At the r2SCAN shifted to the HSE06 gap level, Ca2LuRuO6 (P21/c) shows a calculated absorption onset relative to the band gap of 0.43 eV, a lowest photon energy with direct absorption coefficient α_dir ≥ 10 μm⁻¹ of 3.00 eV, a coefficient of direct absorption for 589 nm light of 0.00 per μm and a maximum theoretical PV efficiency for a 0.5-micrometer-thick absorber (direct absorption only) of 6.0 %.
At the a hybrid's calculation of manganese's light (HSE06 ΔSCF on r2SCAN+U's structure, scaled to measurement) level, clinoenstatite (magnesium metasilicate) (P21/c) shows a photon energy of Mn(II) emission of 1.823 eV.
According to r2SCAN meta-GGA, a (121) slab of Ba3Si2B6O16 (P-1) (terminated by O over O and SiB2O5, from the bulk band edges) has a surface electron affinity χ of 0.5 eV.
At the DFT (PBEsol) level, CuV2O6 (copper(II) metavanadate) (P-1) (under uniaxial strain of -0.5% in the [001] direction) shows a minimum optical phonon frequency ω_min at the Γ point (imaginary modes negative) of 100.5 cm^-1.